{"compound": "Ba5Ga2As6", "space_group": "#55", "method": "r2SCAN+rVV10", "field gradient Vzz (Ga) [×10²¹ V/m²]": 7.91, "field gradient's asymmetry (Ga)": 0.14, "quadrupole coupling size (Ga) [MHz]": 32.7, "highest NQR line (Ga) [MHz]": 16.4}
{"compound": "SrMgAu2", "space_group": "#123", "method": "PBEsol", "remark": "doubtful", "mean Fermi velocity [10⁵ m/s]": 6.821}
{"compound": "h-BN", "space_group": "P63/mmc", "system": "Be on B's site next to N on B's site", "method": "PBE0", "binding energy (positive if they attract) (Be_B(0) + N_B(+1) → Be_B–N_B(+1)) [eV]": 2.37, "binding energy (positive if they attract) (Be_B(-1) + N_B(+1) → Be_B–N_B(0)) [eV]": 1.54, "binding energy (positive if they attract) (Be_B(-1) + N_B(0) → Be_B–N_B(-1)) [eV]": 0.24}
{"compound": "V2O3", "space_group": "Iba2", "method": "r2SCAN+U", "remark": "without LO-TO splitting", "highest zone-center phonon frequency [cm⁻¹]": 675}
{"compound": "cuprous chromite", "space_group": "#194", "method": "r2SCAN+U+rVV10", "volume [Å³ per atom]": 10.8, "experiment": "volume 10.92 Å³/atom (diffraction)"}
{"compound": "Mn12Si5", "space_group": "#155", "method": "LAK", "remark": "doubtful: it includes the strain energy of another functional's geometry", "formation energy [eV per atom]": -0.08}
{"compound": "Y2ZrP3", "space_group": "I4/mmm", "system": "neutral Zr interstitial, 30-atom cell", "method": "PBEsol", "remark": "doubtful: the average over energy may be far from the value at the Fermi level itself, and can even change the other way", "density of states within about 0.4 eV of the Fermi level [states/eV per atom]": 0.331}
{"compound": "MgNiPt2", "space_group": "Cmmm", "method": "r2SCAN+SOC", "spin magnetisation [T]": 0.23}
{"compound": "NaSrAlMoO6", "space_group": "F-43m", "method": "a learned potential, on a structure that the potential relaxed and DFT didn't", "volume by a learned potential, on a structure that it relaxed and DFT didn't [Å³ per atom]": 10.94, "formation energy by a learned potential, on a structure that it relaxed and DFT didn't [eV per atom]": -2.722, "energy above rivals by a learned potential, on a structure that it relaxed and DFT didn't [meV per atom]": 91}
{"compound": "ZnRh2Te4", "space_group": "#227", "system": "absolute temperature 300 K", "method": "r2SCAN+rVV10", "lattice thermal conductivity [W/(m K)]": 9.9, "isotopically pure lattice thermal conductivity [W/(m K)]": 10, "lattice thermal conductivity in 100 nm grains [W/(m K)]": 4.4, "lattice thermal diffusivity [mm²/s]": 6.3, "isochoric heat capacity [MJ/(m³ K)]": 1.59, "heat capacity weighted anharmonic linewidth percent of frequency": 0.56}
{"compound": "Hf5Fe2Au", "space_group": "#140", "system": "niobium atom occupying a hafnium lattice site (Nb_Hf) (14-fold site), 1 of 20 replaced", "method": "rev-vdW-DF2", "remark": "doubtful: it includes the strain energy of another functional's geometry", "substitution energy [eV]": 0.67}
{"compound": "CuSCN", "space_group": "P63mc", "method": "r2SCAN", "largest longitudinal e [C/m²]": 0.06, "largest longitudinal d [pC/N]": 1.0, "largest shear d [pC/N]": 2.9, "size of hydrostatic d [pC/N]": 0.9, "largest longitudinal g [mV m/N]": 20.6, "largest thickness coupling k2 [%]": 0.0}